Computed values

Compound  Symmetry  Theory  Result  expt.
Ba<sub>3</sub>YRu<sub>2</sub>O<sub>9</sub>  P-3m1  r2SCAN meta-GGA  T<sub>MF</sub> 141 K; paramagnetic Curie–Weiss temperature 140 K  -
Ba<sub>2</sub>BiMnS<sub>5</sub>  Cmc2<sub>1</sub>  r2SCAN+rVV10  T<sub>MF</sub> 130 K; paramagnetic Curie–Weiss temperature -40 K  -
ferrous pyrophosphate  P-1  r2SCAN+U  T<sub>MF</sub> 22 K; paramagnetic Curie–Weiss temperature 0.17 K  -
RbBaCrH<sub>6</sub>  F-43m  r2SCAN meta-GGA  T<sub>MF</sub> 5.0 K; paramagnetic Curie–Weiss temperature -15 K; magnon bandwidth W 1.7 meV; maximum spin-wave velocity 1.1 km/s  -
LuTi<sub>2</sub>Ga<sub>4</sub>  I4/mmm  r2SCAN meta-GGA  T<sub>MF</sub> 322 K; paramagnetic Curie–Weiss temperature 267 K; magnon bandwidth W 358 meV  -
Sc<sub>3</sub>CuIn<sub>2</sub>  P4/mmm  r2SCAN meta-GGA  T<sub>MF</sub> 284 K; magnon bandwidth W 694 meV  -
Ti<sub>2</sub>PdAl  P4/mmm  r2SCAN meta-GGA  T<sub>MF</sub> 328 K; magnon bandwidth W 508 meV  -
Cs<sub>2</sub>CoSe<sub>2</sub>  Ibam  r2SCAN meta-GGA  T<sub>MF</sub> 367 K; paramagnetic Curie–Weiss temperature -353 K; magnon bandwidth W 69 meV; maximum spin-wave velocity 35 km/s; lowest magnon propagation speed 2.9 km/s  -
Sc<sub>8</sub>Ga<sub>2</sub>Sn  C2/m  r2SCAN meta-GGA  T<sub>MF</sub> 314 K; paramagnetic Curie–Weiss temperature 313 K  -
BaMo(PO<sub>4</sub>)<sub>2</sub>  C2/m  r2SCAN+U  T<sub>MF</sub> 26 K; paramagnetic Curie–Weiss temperature -28 K; magnon bandwidth W 6.9 meV; maximum spin-wave velocity 5.4 km/s  Curie-Weiss temperature -111 K (give or take 11, from the magnetic susceptibility, on a polycrystal)
Ga2TiI8  C2/m, No. 12  r2SCAN+U+rVV10  T<sub>MF</sub> 27 K; paramagnetic Curie–Weiss temperature -27 K  -
MnIrCl<sub>6</sub>  C2  r2SCAN meta-GGA  T<sub>MF</sub> 128 K; paramagnetic Curie–Weiss temperature 128 K; magnon bandwidth W 24 meV  -
Mn(SO4)F  P-1  r2SCAN+U  T<sub>MF</sub> 110 K; paramagnetic Curie–Weiss temperature 109 K; magnon bandwidth W 30 meV  -
Fr<sub>2</sub>KCdF<sub>6</sub>  Fm-3m  r2SCAN meta-GGA  T<sub>MF</sub> 392 K; paramagnetic Curie–Weiss temperature 378 K; magnon bandwidth W 2060 meV  -
Sr<sub>2</sub>FeTiO<sub>6</sub>  P4/mmm  r2SCAN meta-GGA  T<sub>MF</sub> 843 K  -
K<sub>2</sub>MnS<sub>2</sub>  Ibam  r2SCAN meta-GGA  T<sub>MF</sub> 863 K; paramagnetic Curie–Weiss temperature -891 K  -
Cs3LiCd2F9  P-3m1  r2SCAN meta-GGA  T<sub>MF</sub> 193 K; paramagnetic Curie–Weiss temperature 190 K; magnon bandwidth W 1530 meV  -
Rh<sub>3</sub>Pt<sub>7</sub>  C2/m  r2SCAN meta-GGA  T<sub>MF</sub> 513 K; paramagnetic Curie–Weiss temperature 397 K  -
Ba(VO)<sub>2</sub>(PO<sub>4</sub>)<sub>2</sub>  P2<sub>1</sub>/c  r2SCAN+U  T<sub>MF</sub> 11 K; paramagnetic Curie–Weiss temperature -4.3 K; magnon bandwidth W 5.9 meV; maximum spin-wave velocity 1.8 km/s; lowest magnon propagation speed 0.49 km/s  -
clinoatacamite copper oxychloride  -  r2SCAN+U  T<sub>MF</sub> 85 K; paramagnetic Curie–Weiss temperature -79 K  -
La3NiInS7  P63  r2SCAN meta-GGA  T<sub>MF</sub> 53 K; paramagnetic Curie–Weiss temperature -53 K; magnon bandwidth W 14 meV; maximum spin-wave velocity 6.7 km/s  -
CaCuAs2O7  P21/c  r2SCAN+U  T<sub>MF</sub> 34 K; paramagnetic Curie–Weiss temperature -33 K; magnon bandwidth W 18 meV; maximum spin-wave velocity 12 km/s; lowest magnon propagation speed 1.1 km/s  -
Sr<sub>3</sub>ScTi<sub>2</sub>O<sub>9</sub>  P-3m1  r2SCAN meta-GGA  T<sub>MF</sub> 98 K; paramagnetic Curie–Weiss temperature 98 K; magnon bandwidth W 734 meV  -
ScFeGa<sub>5</sub>  P4/mmm  r2SCAN meta-GGA  T<sub>MF</sub> 984 K; magnon bandwidth W 347 meV  -
K<sub>2</sub>Hg<sub>2</sub>NiBr<sub>8</sub>  P-1  r2SCAN+U+rVV10  T<sub>MF</sub> 21 K; paramagnetic Curie–Weiss temperature -21 K  -
La3FeSiS7  P63  r2SCAN meta-GGA  T<sub>MF</sub> 328 K; paramagnetic Curie–Weiss temperature -327 K; magnon bandwidth W 58 meV; maximum spin-wave velocity 27 km/s  -